tetragonal LiUN2 (space group #141), (001) facet, 16.5 Å thick film by r²SCAN -> total magnetic moment per atom 0.25 μB/atom
rhombohedral YZnAsO (space group #166) by r²SCAN shifted to the HSE06 gap -> ordinary-ray index of refraction at a wavelength of 589 nm 3.14, refractive index n in the crystallographic c direction at λ = 589 nm 3.20
rhombohedral KNbI3Cl3 (space group #160) by r²SCAN+rVV10 -> ab-plane hole mass 0.83 m₀, c-axis hole effective mass 2.6 m₀
monoclinic tin sesquisulfide (space group #12) by rVV10 (remark: doubtful: it relaxed to a cell whose proportions differ from the given one's by over 8%) -> volume 24.0 Å^3/atom; vs measured: Sn2S3 (Pnma): volume 23.28 Å³/atom (diffraction)
rhombohedral Ce2Cu5Zn2 (space group #166) by r²SCAN -> theoretical electronic band gap 0.00 eV
tetragonal AcAgOS (space group #129) by r²SCAN -> average electron effective mass 0.31 m₀
rhombohedral Li7NbO6 (space group #146) by r²SCAN -> powder d_eff 0.95 pm/V, max. d_SHG (all polarizations parallel) 1.39 pm/V, Miller's delta 0.070 pm/V
CaAlB3O7 (space group Cmme), at 300 K by r²SCAN -> phonon frequency below which 50% of the heat is carried for a grain size of 100 nm 187 cm-1, phonon frequency below which 90% of the heat is carried for a grain size of 100 nm 555 cm-1
monoclinic CrP2O6 (space group #15) by HSE -> optical dielectric constant 2.74, real part of the refractive index 1.66, birefringence 0.018, sub-bandgap reflectance 0.061, high-frequency polarizability α_∞ 9.43 Å³ per formula unit
orthorhombic Rb2Se3 (space group #36) by r²SCAN + SOC (remark: The undoped crystal's own electrons and holes change the coefficient by 10 μV/K or more up to 10¹⁹ per cm³ at 900 K, and the second set's often at heavier doping and lower temperature too. Those values, of which some even have their sign reversed, hang on the gap, and on giving electrons and holes the same relaxation time. r2SCAN usually makes a gap too narrow. HSE06 gives these bands a gap of 1.55 eV) -> intrinsic carrier concentration at 600 K 1.7e+16 cm⁻³, intrinsic carrier concentration at 900 K 7.7e+17 cm⁻³
tetragonal tantalum tetratelluride (space group #124), under uniaxial strain of +1.6% in the [001] direction, other dimensions fixed by GGA-PBEsol -> energy relative to the unstrained structure 2.248 meV/atom, tension-positive uniaxial stress 1.547 GPa
YTi4Co5 (space group P4/mmm) by r²SCAN -> formation enthalpy -0.32 eV per atom
Ag7Au2 (space group P-62m) by r²SCAN -> theoretical band gap including spin-orbit coupling 0.00 eV
Fr3Lu(PO4)2 (space group P-3m1), F on O's site, site 2d at 1/3 2/3 0.87, in the growth that favours it most by r²SCAN with HSE06 band edges -> ΔH_f (E_F = E_VBM + E_g/2) 0.51 eV
orthorhombic RhPt (space group #59) by r²SCAN -> reflectance at 450 nm 77 %, reflectance at 550 nm 81 %, reflectance at 633 nm 81 %, reflectance at 650 nm 81 %
rhombohedral NaScAg2Cl6 (space group #146), pressurized to 6 GPa by HSE (remark: doubtful) -> average electron effective mass 2.43 m₀